Calculated properties

WC gives Mg<sub>2</sub>Zn<sub>3</sub>S<sub>2</sub>Te<sub>3</sub> (R3m, rhombohedral) an average electron effective mass of 0.18 mₑ. r2SCAN+rVV10 predicts that the cesium promethium actinium sulfide Cs<sub>4</sub>PmAc<sub>3</sub>S<sub>8</sub> (R-3m, rhombohedral) has a minimum promethium–sulfur bond distance d<sub>min</sub> of 2.89 Å, a minimum actinium–sulfur bond distance d<sub>min</sub> of 2.99 Å and a minimum cesium–sulfur bond distance d<sub>min</sub> of 3.52 Å. Experimentally, SrAl2O4 (P21) has a volume of 13.71 Å³/atom (diffraction). rigid-ion Morse (force field) predicts that SrAl2O4 (Ama2) has a volume per atom of 13.5 Å^3/atom. DFT-r2SCAN predicts that the magnesium cobalt ruthenium phosphide MgCo<sub>3</sub>Ru<sub>3</sub>P<sub>4</sub> (P-6m2, hexagonal) has a fractional change in magnetic moment per fractional change in volume of 5.56 and a bulk modulus of 207 GPa. DFT-HSE06 predicts that the cesium yttrium magnesium fluoride Cs<sub>2</sub>YMg<sub>3</sub>F<sub>12</sub> (R-3m, rhombohedral) has a calculated band gap of 0.00 eV. r2SCAN+rVV10 predicts that C20H18N4 (P-1) has a heat of formation of 0.02 eV atom⁻¹. DFT-PBEsol gives Al<sub>3</sub>BNP<sub>3</sub> (Cm, monoclinic) a photon energy at which the absorption coefficient reaches 10 μm⁻¹ of 2.334 eV, a reflectivity at 589 nm of 32.67 %, an index of refraction at 589 nm of 3.637, an extinction coefficient at 589 nm of 0.324, an index of refraction at 193 nm of 1.746 and an extinction coefficient at 193 nm of 2.721. DFT-r2SCAN predicts that L12 MnNi<sub>3</sub> (Pm-3m, cubic) has a density of 8.59 g/cc, an energy above the convex hull of competing phases of -33 meV atom⁻¹, a cohesive energy of 4.48 eV atom⁻¹ and a total density of states (TDOS) at E<sub>F</sub> of 0.44 per eV per atom. DFT-r2SCAN gives the palladium gold gallium oxide Pd<sub>2</sub>AuGaO<sub>5</sub> (C2/m, monoclinic) a density of 8.85 g/cc, a cohesive energy of 4.05 eV atom⁻¹ and a total density of states (TDOS) at E<sub>F</sub> of 0.214 per eV per atom. DFT (LDA) predicts that the yttrium silver oxide YAgO<sub>2</sub> (P6<sub>3</sub>/mmc, hexagonal) (at 16 GPa) has a volume per atom of 14.0 Å^3/atom. DFT-r2SCAN gives Mg<sub>3</sub>Pd<sub>2</sub>Ga<sub>4</sub> intermetallic (C2/m, monoclinic) a heat of formation of -0.45 eV atom⁻¹. r2SCAN with HSE06 band edges predicts that a Ce dopant on a Sr site (Ce<sub>Sr</sub>) in Sr<sub>2</sub>CuO<sub>2</sub>Br (R-3m, rhombohedral) (in the growth that favours it most) has a formation energy at the VBM for charge state 0 of 3.71 eV, a formation energy at the VBM for charge state -1 of 7.99 eV, a formation energy at the VBM for charge state -2 of 12.32 eV and a formation energy at the VBM for charge state -3 of 16.99 eV.